Computed values

LiTl(BF₄)₂ (R3̄, No. 148) | r2SCAN shifted to the HSE06 gap with spin–orbit coupling | lowest photon energy with direct absorption coefficient α_dir ≥ 1 μm⁻¹: 7.02 eV | calculated energy difference ΔE (absorption onset minus band gap): 0.21 eV | lowest photon energy with direct absorption coefficient α_dir ≥ 10 μm⁻¹: 7.02 eV | direct contribution to the absorption coefficient at 589 nm: 0.00 per μm | ideal solar cell efficiency for a 0.5 μm thick absorber with direct absorption only: 0.0 %
Ti₂RhPdAl₂ (P6̄m2, No. 187) | r²SCAN | unscreened plasma frequency: 3.39 eV | root-mean-square Fermi velocity: 3.45 ×10⁵ m/s | λ × ρ_0: 15.7 ×10⁻¹⁶ Ω m² | ħω_p,min: 3.25 eV | maximum Drude plasma frequency: 3.65 eV | product of bulk resistivity and mean free path (ρ_0λ) along the optimal axis: 12.6 ×10⁻¹⁶ Ω m²
C₆H₂F₄ (P2₁/c, No. 14) | r2SCAN+D4 | atomic volume: 11 Å3/atom [experiment: volume = 11.81 Å³/atom (173 K, diffraction)]
ordered Ge₀.₇₅Si₀.₂₅O₂ (P3₂21, No. 154), oxygen self-interstitial (Oᵢ) | HSE | zero-phonon line (ZPL) for hole capture at q = -1: 3.62 eV | lattice relaxation energy for hole capture by the -1 charge state: 2.89 eV
HfTaC₂ (P6₃/mmc, No. 194) | r²SCAN | calculated E_gap: 0.0 eV
CaCuAl₃ (I4mm, No. 107) | r²SCAN | modulus of the copper nuclear quadrupole coupling e²Qq/h: 5.85 MHz | Cu NQR frequency ν_NQR (highest line): 2.93 MHz
La₄Rh₄Ge₃ (C2/c, No. 15) | r²SCAN | atomic volume: 21 Å3/atom
SmTaO4 (P2/c), electrons | HSE | 300 K Seebeck coefficient when doped to 1e+18 carriers per cubic centimeter: -608 uV/K | 300 K Seebeck coefficient when doped to 1e+19 carriers per cubic centimeter: -411 uV/K | 300 K Seebeck coefficient when doped to 1e+20 carriers per cubic centimeter: -220 uV/K | 300 K Seebeck coefficient when doped to 1e+21 carriers per cubic centimeter: -68 uV/K